Calculated properties

* Ca4PtAu (C2/c): r2SCAN meta-GGA density of states within about 0.4 eV of the Fermi energy 0.554 states/eV per atom
* SrPdCuAsSb (Cmme, orthorhombic), Ge at the As position (Ge(As)), sublattice concentration 1/6: DFT-LDA density of states within about 0.4 eV of the Fermi energy 0.407 states/eV per atom
* Ca2RhPt3Si4 (C222, orthorhombic), Sc at the Ca position (Sc(Ca)), sublattice concentration 1/6: HSE06 hybrid DFT density of states within about 0.4 eV of the Fermi energy 0.279 states/eV per atom
* Ru2AlGa (P4/mmm): r²SCAN-L density of states within about 0.4 eV of the Fermi energy 0.817 states/eV per atom, RuAl–RuGa mixing energy (Pm-3m endmembers as reference) -3.860 meV/atom
* Sc2NiAg (P4/mmm): r2SCAN meta-GGA density of states within about 0.4 eV of the Fermi energy 0.717 states/eV per atom
* Sr2Au3Zn4Al (P-4m2), neutral Au interstitial, 30-atom cell: r2SCAN meta-GGA density of states within about 0.4 eV of the Fermi energy 0.410 states/eV per atom
* Y3SnSb4 (Pm-3m, cubic): r2SCAN meta-GGA density of states within about 0.4 eV of the Fermi energy 0.278 states/eV per atom
* PbMgSnHgTe4 (P2/m, monoclinic): r²SCAN+SOC density of states within about 0.4 eV of the Fermi energy 0.304 states/eV per atom
* D03 Fe3Ge: r²SCAN+rVV10 density of states within about 0.4 eV of the Fermi energy 0.774 states/eV per atom, spin polarisation of the electronic states near the Fermi level -49.37 %, largest local magnetic moment (spin contribution) 2.688 μ_B [expt.: Fe3Ge (Pm-3m): ordered moment = 2.2 μB (for Fe, by magnetisation measurements)]
* Ti5In2Sn (I4/mmm), neutral In-on-Ti antisite (next to 4 Sn and 8 Ti), 40-atom cell: DFT-LDA density of states within about 0.4 eV of the Fermi energy 1.034 states/eV per atom
* TiMo3Ge7Si (Pm, monoclinic): vdW-DF-cx density of states within about 0.4 eV of the Fermi energy 0.425 states/eV per atom
* CaPt2AlGe (P4/nmm, tetragonal), neutral Al vacancy defect (Vac(Al)), supercell of 30 atoms: r²SCAN+SOC density of states within about 0.4 eV of the Fermi energy 0.486 states/eV per atom